| Crystal | Space group | Case | Functional | Remark | Result | expt. |
|---|---|---|---|---|---|---|
| CsPtS₂O₈ | #2 | - | DFT (r2SCAN) | - | paramagnetic Curie temperature θp -11 K | - |
| Ga₅AgS₈ | #111 | T/K = 600 | DFT (r2SCAN) | - | lattice contribution to the thermal conductivity along a within one grain of size 100 nm 1.9 W/mK; grain-interior phonon thermal conductivity parallel to b at 100 nm grain size 1.9 W/mK; grain-interior phonon thermal conductivity parallel to c at 100 nm grain size 0.38 W/mK | - |
| AlHg₂CuS₄ | #82 | - | DFT (r2SCAN) | - | EFG Vzz (Cu) -0.68 ×10²¹ V/m²; EFG asymmetry parameter η at the Cu site 0.00; absolute value of the nuclear quadrupole coupling constant of copper 3.59 MHz; highest-frequency Cu NQR line 1.80 MHz; EFG Vzz (Al) -0.28 ×10²¹ V/m²; EFG asymmetry parameter η at the Al site 0.00 | - |
| Fe₄NaN₄ | #164 | - | DFT (r2SCAN) | - | mean atomic volume 11.4 Å3/atom | - |
| SnZrNbSe₆ | #146 | - | rVV10 | - | lowest q = 0 optical phonon frequency ν_opt (minus sign if imaginary) 46.50 cm⁻¹ | - |
| CoK₂Br₄ | #11 | - | r²SCAN+U+rVV10 shifted to the HSE06 gap | - | direct absorption edge (α = 1 μm⁻¹) 4.33 eV; calculated excess of the optical onset over the energy gap 0.09 eV; direct absorption edge (α = 10 μm⁻¹) 4.49 eV; 589 nm absorption coefficient due to k-conserving transitions 0.00 per μm; theoretical maximum power conversion efficiency of a 0.5 μm thick solar cell from direct absorption 0.0 % | - |
| GeV₄Se₄S₄ | #216 | - | DFT (r2SCAN) | - | V–S nearest-neighbor distance 2.31 angstrom; Ge–Se nearest-neighbor distance 2.39 angstrom | - |
| In₂C₃N₆ | #167 | Sn_In defect, atomic chemical potentials pinned by the products of host decomposition | r²SCAN with HSE06 band edges | - | formation energy in the +1 charge state with the Fermi level at the valence band maximum -1.27 eV; formation energy in the -1 charge state with the Fermi level at the valence band maximum 4.03 eV | - |
| Ga₂Th | #141 | - | r²SCAN+SOC | The undoped crystal's own electrons and holes change the coefficient by 10 μV/K or more up to 10²⁰ per cm³ at 300 K, up to 10²⁰ at 600 K and up to 10²¹ at 900 K, and the second set's often at heavier doping and lower temperature too. Those values hang on the overlap, and on giving electrons and holes the same relaxation time. r2SCAN can close a real gap. HSE06 gives these bands no gap | thermopower of the undoped material at 300 K assuming DOS-proportional scattering 30 μV/K; thermopower of the undoped material at 600 K assuming DOS-proportional scattering 42 μV/K; thermopower of the undoped material at 900 K assuming DOS-proportional scattering 41 μV/K | - |
| MnW₂VB₄ | #25 | - | DFT (r2SCAN) | - | magnetic moment at the Mn site 2.57 Bohr magnetons | - |
| ordered AlSb₀.₁₂₅As₀.₈₇₅ | #216 | Sbᵢ defect | hybrid DFT (HSE06) | - | photoluminescence linewidth at 300 K for recombination of a valence-band hole with the defect in charge state 0 0.39 eV | - |
| hexagonal Laves phase Cr₂Hf | - | - | DFT (r2SCAN) | - | 5d-projected electron count per Hf site in the occupied bands 3.0; centre of gravity of the occupied Hf 5d states with respect to the Fermi energy -1.75 eV; 3d-projected electron count per Cr site in the occupied bands 5.1; centre of gravity of the occupied Cr 3d states with respect to the Fermi energy -1.67 eV | - |
| Na2AuSb | Cmcm | Mg on Na's site | hybrid DFT (HSE06) | further charges may be stable | E(+/0) - E_VBM 0.67 eV; donor ionization energy (+/0) 0.00 eV | - |
| ZrW2O8 | P213 | on the r2SCAN structure | G0W0@r²SCAN, plus r²SCAN's shift by spin-orbit coupling | - | calculated smallest direct band-gap energy Eg,dir 6.04 eV | band gap = 4.0 eV |
| Be₂Cd₃Se₄Te | #160 | - | DFT (PBEsol) | - | a 4.061 angstrom; unit-cell parameter c 51.56 angstrom; crystallographic density Dx 5.404 g cm⁻³; nearest-neighbor distance averaged over all atoms 2.455 angstrom | - |
| Ba2GeTe2F2 | P-4m2 | - | r²SCAN+rVV10 | - | energy separation between the two highest valence bands 1.04 eV | - |
| ordered Cd₀.₁₂₅Zn₀.₈₇₅S₀.₈₇₅Se₀.₁₂₅ | #156 | - | DFT (r2SCAN) | - | lowest q = 0 optical phonon frequency ν_opt (minus sign if imaginary) 27.01 cm⁻¹; orientation-averaged phonon thermal conductivity at 300 K 8.460 W/mK; lattice thermal conductivity κ⊥ (normal to c) at 300 K 9.779 W/mK; κl,avg (300 K, no isotope scattering) 8.841 W/mK | - |
| Pmmn Cu3Sn(100) on Pnma SrCaGe(001) | - | - | r²SCAN+rVV10 with HSE06 band edges | this method failed a lab check: a barrier's change between two metals on one substrate | φBn 0.478 eV; φBp 0.378 eV | - |
| TaN (110)/PtSe₂ monolayer junction | - | - | r²SCAN+rVV10 with HSE06 band edges | the sheet didn't stay whole; this method failed a lab check: a barrier's change between two contacts, against spectra | φBn 1.39 eV; φBp 0.355 eV | - |
| Ba8AgAu5 | I-4 | - | DFT (r2SCAN) | - | DOS at EF 0.96 per eV per atom | - |
| Bi₂ErO₄Cl | #123 | - | r²SCAN+SOC | - | intrinsic a-axis thermopower at 900 K -662 μV/K; thermopower S (undoped, c direction, 900 K) -512 μV/K | - |
| Y₄Sb₃S | #65 | - | r²SCAN+rVV10 | - | stiffness coefficient c44 32.7 GPa; stiffness coefficient c55 73.9 GPa; stiffness coefficient c66 31.6 GPa | - |
| Ge₄Sn₂S₄TeSe | #8 | (001) biaxial strain, ε = -1.5% | DFT (r2SCAN) | doubtful: it relaxed to a cell whose proportions differ from the given one's by over 8% | lowest q = 0 optical phonon frequency ν_opt (minus sign if imaginary) 44.48 cm⁻¹ | - |
| Hg₂OsReHf₃ | #63 | - | DFT (r2SCAN) | - | compression modulus 126 GPa | - |
| ordered BaSe₁.₅S₀.₅ | #1 | - | HSE06+SOC | - | thermopower of the undoped material at 900 K assuming DOS-proportional scattering -846 μV/K | - |
| AlB2-type NbB2 | P6/mmm | - | SCAN | - | mean density of states in a window of roughly ±0.4 eV centred on EF 0.336 states/eV per atom | - |
| VW2 | I4/mmm | - | hybrid DFT (HSE06) | - | mean density of states in a window of roughly ±0.2 eV centred on EF 0.410 states/eV per atom; avg. Fermi velocity vF 7.406 10⁵ m/s | - |
| BiScB₂O₆ | #148 | Hᵢ defect | r²SCAN with HSE06 band edges | - | E(+/-) - E_VBM 3.17 eV; E_CBM - E(+/-) 1.96 eV | - |
| NbW4Mo5 | P4/mmm | - | DFT (r2SCAN) | - | average Bader volume of Nb 14.6 Å^3; average Bader volume of W 16.7 Å^3; average Bader volume of Mo 15.6 Å^3 | - |
| Bi₄Au₃La₃ | #220 | V_Au defect, under the most favorable growth conditions for the defect | r²SCAN+rVV10 with HSE06 band edges | - | formation energy in the 0 charge state with the Fermi level at the valence band maximum 0.66 eV; formation energy in the -1 charge state with the Fermi level at the valence band maximum 0.67 eV | - |
| Bi₄CaO₉ | #13 | V_O defect, 2f position, fractional coordinates 0.5, 0.43, 0.25 | r²SCAN with HSE06 band edges | further charges may be stable; From another starting structure this defect rearranged the whole cell, so a lower form exists, its energies are upper limits, and its levels may be wrong | E(2+/0) - E_VBM 1.28 eV; E_CBM - E(2+/0) 0.92 eV; acceptor ionization energy (0/-) 1.56 eV; E_CBM - E(0/-) 0.64 eV; E(-/2-) - E_VBM 1.94 eV; E_CBM - E(-/2-) 0.26 eV | - |
| MnTe (0001) covered by TaO₂ (110) | - | - | r²SCAN+rVV10 | - | shortest interfacial contact distance 2.07 angstrom; dipole-induced potential shift at the interface -0.43 eV | - |